First-principles data

We ran r²SCAN+rVV10 on RbMgAuSe2 (space group Cmme, #67) and found that its vibrational entropy S_vib at T = 50 K is 52.0 J/(mol K), its vibrational entropy S_vib at T = 100 K is 105.5 J/(mol K), its vibrational entropy S_vib at T = 200 K is 177.5 J/(mol K), its vibrational entropy S_vib at T = 298 K is 224.5 J/(mol K), its vibrational entropy S_vib at T = 600 K is 309.5 J/(mol K) and its vibrational entropy S_vib at T = 1000 K is 372.5 J/(mol K).

When La2MnPt4Si3 (space group P-4m2, #115) is calculated with r2SCAN meta-GGA, the ΔE_hull is 9 meV per atom, the energy of cohesion is 5.89 eV atom⁻¹, the density of states at the Fermi level is 0.44 per eV per atom, the bare Sommerfeld coefficient is 10.3 mJ/(mol K²), the ρ_calc is 10.67 g cm⁻³ and the formation energy E_f calculated with spin–orbit coupling (SOC) is -1.100 eV atom⁻¹.

We ran r2SCAN meta-GGA on V6MoGe2 (space group C2/m, #12) and found that its ΔE_hull is 97 meV per atom, its energy of cohesion is 4.86 eV atom⁻¹, its density of states at the Fermi level is 0.83 per eV per atom, its bare Sommerfeld coefficient is 17.73 mJ/(mol K²) and its ρ_calc is 7.39 g cm⁻³.

When Mg2STe (space group P3m1) is calculated with PET-OMAD-S (machine-learned potential), the minimum optical phonon frequency ω_min at the Γ point (imaginary modes negative) is 54.36 cm^-1, the mean linear expansion coefficient α at room temperature is 3.289 10⁻⁶/K, the CTE perpendicular to c at room temperature is 3.571 10⁻⁶/K, the αc at room temperature is 2.726 10⁻⁶/K, the Grüneisen parameter at room temperature is 0.302 and the Cp(300 K) is 91.88 J/(mol K).

We ran r2SCAN meta-GGA on Pd6InSb (space group P-6m2, #187) and found that its ΔE_hull is 27 meV per atom, its energy of cohesion is 4.13 eV atom⁻¹, its density of states at the Fermi level is 0.34 per eV per atom, its bare Sommerfeld coefficient is 6.48 mJ/(mol K²), its ρ_calc is 11.32 g cm⁻³ and its formation energy E_f calculated with spin–orbit coupling (SOC) is -0.432 eV atom⁻¹.

We ran r2SCAN meta-GGA on Ca3Rh4Sn4 (space group I-43m) and found that its ΔE_hull is 19 meV per atom, its energy of cohesion is 4.42 eV atom⁻¹, its density of states at the Fermi level is 0.41 per eV per atom, its bare Sommerfeld coefficient is 10.6 mJ/(mol K²), its ρ_calc is 6.57 g cm⁻³ and its formation energy E_f calculated with spin–orbit coupling (SOC) is -0.687 eV atom⁻¹.

When MgTi5Ga3 (space group P6_3/mcm, #193) is calculated with r²SCAN+DMFT at 600 K with a fixed double counting, the DMFT magnetic-ion character of the band-edge states (lesser of the two edge values, 0 if there is no gap or a broad band defines it) is 0.00 % and the electronic heat capacity coefficient by DMFT is 22.5 mJ/(mol K²).

We ran r2SCAN meta-GGA on ZrFe4Sn (space group F-43m, #216) and found that its ΔE_hull is 65 meV per atom, its energy of cohesion is 4.74 eV atom⁻¹, its density of states at the Fermi level is 0.98 per eV per atom, its bare Sommerfeld coefficient is 13.92 mJ/(mol K²), its ρ_calc is 8.00 g cm⁻³ and its formation energy E_f calculated with spin–orbit coupling (SOC) is -0.133 eV atom⁻¹.

We ran r2SCAN meta-GGA on La2NiSn2 (space group C2/m) and found that its ΔE_hull is 31 meV per atom, its energy of cohesion is 4.54 eV atom⁻¹, its density of states at the Fermi level is 0.57 per eV per atom, its bare Sommerfeld coefficient is 6.70 mJ/(mol K²), its ρ_calc is 6.92 g cm⁻³ and its formation energy E_f calculated with spin–orbit coupling (SOC) is -0.735 eV atom⁻¹.

We ran r2SCAN meta-GGA on Nb5In2 (space group C2/m) and found that its ΔE_hull is 56 meV per atom, its energy of cohesion is 5.31 eV atom⁻¹, its density of states at the Fermi level is 0.88 per eV per atom, its bare Sommerfeld coefficient is 14.49 mJ/(mol K²) and its ρ_calc is 8.66 g cm⁻³.

When FeZn2 (space group I4_1/amd, #141) is calculated with r2SCAN meta-GGA, the ΔE_hull is 23 meV per atom, the energy of cohesion is 2.54 eV atom⁻¹, the density of states at the Fermi level is 0.39 per eV per atom, the bare Sommerfeld coefficient is 2.76 mJ/(mol K²) and the ρ_calc is 7.96 g cm⁻³.

When PtMo2Se2Te4 (space group P-6m2, #187) is calculated with PBEsol+DMFT, the electronic heat capacity coefficient is 8.793 mJ/(mol K²).

When ThGa (space group Pnma, #62) is calculated with r2SCAN meta-GGA, the ΔE_hull is 0.0 meV per atom, the energy of cohesion is 4.99 eV atom⁻¹, the density of states at the Fermi level is 0.72 per eV per atom, the bare Sommerfeld coefficient is 3.38 mJ/(mol K²), the ρ_calc is 9.70 g cm⁻³ and the formation energy E_f calculated with spin–orbit coupling (SOC) is -0.615 eV atom⁻¹.

We ran r2SCAN meta-GGA on Sr2NiSn8 (space group P4/mmm, #123) and found that its ΔE_hull is 115 meV per atom, its energy of cohesion is 3.37 eV atom⁻¹, its density of states at the Fermi level is 0.39 per eV per atom, its bare Sommerfeld coefficient is 10.2 mJ/(mol K²), its ρ_calc is 6.84 g cm⁻³ and its formation energy E_f calculated with spin–orbit coupling (SOC) is -0.252 eV atom⁻¹.

We ran r2SCAN meta-GGA on samarium formate (Sm(HCO2)3) (space group R3m, #160) and found that its molar heat capacity at constant volume at 50 K is 31 J/(mol K), its molar heat capacity at constant volume at 100 K is 90 J/(mol K), its molar heat capacity at constant volume at 200 K is 147 J/(mol K), its molar heat capacity at constant volume at 298 K is 174 J/(mol K), its molar heat capacity at constant volume at 600 K is 234 J/(mol K) and its molar heat capacity at constant volume at 1000 K is 274 J/(mol K).

When HfPd8 (space group I4/mmm, #139) is calculated with PBEsol+DMFT, the electronic heat capacity coefficient is 14.274 mJ/(mol K²).

When Y8C3As2 (space group C2/m, #12) is calculated with r2SCAN meta-GGA, the ΔE_hull is 121 meV per atom, the energy of cohesion is 5.46 eV atom⁻¹, the density of states at the Fermi level is 0.47 per eV per atom, the bare Sommerfeld coefficient is 14.4 mJ/(mol K²) and the ρ_calc is 4.73 g cm⁻³.

When K3CeU3S8 (space group R-3m) is calculated with r²SCAN+rVV10, the ΔE_hull is 35 meV per atom, the energy of cohesion is 5.19 eV atom⁻¹, the density of states at the Fermi level is 0.32 per eV per atom, the bare Sommerfeld coefficient is 11.2 mJ/(mol K²), the ρ_calc is 4.76 g cm⁻³ and the formation energy E_f calculated with spin–orbit coupling (SOC) is -1.868 eV atom⁻¹.

We ran r2SCAN meta-GGA on Na3PaHf2Se6 (space group C2/m) and found that its ΔE_hull is 65 meV per atom, its energy of cohesion is 4.58 eV atom⁻¹, its density of states at the Fermi level is 0.32 per eV per atom, its bare Sommerfeld coefficient is 9.1 mJ/(mol K²), its ρ_calc is 6.69 g cm⁻³ and its formation energy E_f calculated with spin–orbit coupling (SOC) is -1.453 eV atom⁻¹.

We ran PBEsol+DMFT on diiron carbide (Fe2C) (space group I4/mcm, #140) (at 12 GPa) and found that its electronic heat capacity coefficient is 29.205 mJ/(mol K²).

We ran r2SCAN meta-GGA on Mg3Pd4As (space group R-3m, #166) and found that its ΔE_hull is 50 meV per atom, its energy of cohesion is 3.67 eV atom⁻¹, its density of states at the Fermi level is 0.28 per eV per atom, its bare Sommerfeld coefficient is 5.20 mJ/(mol K²) and its ρ_calc is 7.63 g cm⁻³.

We ran r²SCAN+rVV10 on KBiTe2 (space group R-3m) and found that its vibrational entropy S_vib at T = 50 K is 40.4 J/(mol K), its vibrational entropy S_vib at T = 100 K is 92.4 J/(mol K), its vibrational entropy S_vib at T = 200 K is 156.4 J/(mol K), its vibrational entropy S_vib at T = 298 K is 195.2 J/(mol K), its vibrational entropy S_vib at T = 600 K is 264.4 J/(mol K) and its vibrational entropy S_vib at T = 1000 K is 315.2 J/(mol K).

We ran r²SCAN+rVV10 on CuMnIn2Se4 (space group I-42m) and found that its ΔE_hull is 120 meV per atom, its energy of cohesion is 3.51 eV atom⁻¹, its density of states at the Fermi level is 0.43 per eV per atom, its bare Sommerfeld coefficient is 8.08 mJ/(mol K²) and its ρ_calc is 5.27 g cm⁻³.

When Ca2IrZn3Ge4 (space group P-4m2, #115) is calculated with r2SCAN meta-GGA, the ΔE_hull is 95 meV per atom, the energy of cohesion is 3.51 eV atom⁻¹, the density of states at the Fermi level is 0.37 per eV per atom, the bare Sommerfeld coefficient is 8.7 mJ/(mol K²), the ρ_calc is 6.76 g cm⁻³ and the formation energy E_f calculated with spin–orbit coupling (SOC) is -0.382 eV atom⁻¹.

In experiments on PdCoO2 (R-3m) at ambient pressure, the Sommerfeld coefficient is 1.28 mJ/(mol K²). We ran PBEsol+DMFT on PdCoO2 delafossite (at 5 GPa) and found that its electronic heat capacity coefficient is 1.356 mJ/(mol K²).

We ran PBEsol+DMFT on PtSnMoSe6 (space group P3m1) and found that its electronic heat capacity coefficient is 5.382 mJ/(mol K²).

We ran r2SCAN meta-GGA on Nb2CoAu (space group P4/mmm, #123) and found that its ΔE_hull is 27 meV per atom, its energy of cohesion is 5.38 eV atom⁻¹, its density of states at the Fermi level is 0.77 per eV per atom, its bare Sommerfeld coefficient is 7.24 mJ/(mol K²), its ρ_calc is 11.59 g cm⁻³ and its formation energy E_f calculated with spin–orbit coupling (SOC) is -0.147 eV atom⁻¹.

We ran r2SCAN meta-GGA on PZT 20/80 (Pb5ZrTi4O15) (space group Cmm2, #35) and found that its molar heat capacity at constant volume at 50 K is 125 J/(mol K), its molar heat capacity at constant volume at 100 K is 255 J/(mol K), its molar heat capacity at constant volume at 200 K is 425 J/(mol K), its molar heat capacity at constant volume at 298 K is 505 J/(mol K), its molar heat capacity at constant volume at 600 K is 588 J/(mol K) and its molar heat capacity at constant volume at 1000 K is 610 J/(mol K).

We ran r2SCAN meta-GGA on Sc6C3S2 (space group C2/m, #12) and found that its ΔE_hull is 0.0 meV per atom, its energy of cohesion is 6.11 eV atom⁻¹, its density of states at the Fermi level is 0.31 per eV per atom, its bare Sommerfeld coefficient is 8.0 mJ/(mol K²) and its ρ_calc is 3.43 g cm⁻³.

We ran r2SCAN meta-GGA on Ba2IrZn (space group Amm2) and found that its ΔE_hull is 75 meV per atom, its energy of cohesion is 3.42 eV atom⁻¹, its density of states at the Fermi level is 0.62 per eV per atom, its bare Sommerfeld coefficient is 5.88 mJ/(mol K²), its ρ_calc is 6.99 g cm⁻³ and its formation energy E_f calculated with spin–orbit coupling (SOC) is -0.230 eV atom⁻¹.

We ran r2SCAN meta-GGA on ScFeRu2C (space group P4/mmm) and found that its ΔE_hull is 38 meV per atom, its energy of cohesion is 6.04 eV atom⁻¹, its density of states at the Fermi level is 0.39 per eV per atom, its bare Sommerfeld coefficient is 4.60 mJ/(mol K²) and its ρ_calc is 8.09 g cm⁻³.

We ran r2SCAN meta-GGA on CrIrGa2 (space group Fm-3m, #225) and found that its ΔE_hull is 34 meV per atom, its energy of cohesion is 4.41 eV atom⁻¹, its density of states at the Fermi level is 0.43 per eV per atom, its bare Sommerfeld coefficient is 4.04 mJ/(mol K²), its ρ_calc is 11.33 g cm⁻³ and its formation energy E_f calculated with spin–orbit coupling (SOC) is -0.331 eV atom⁻¹.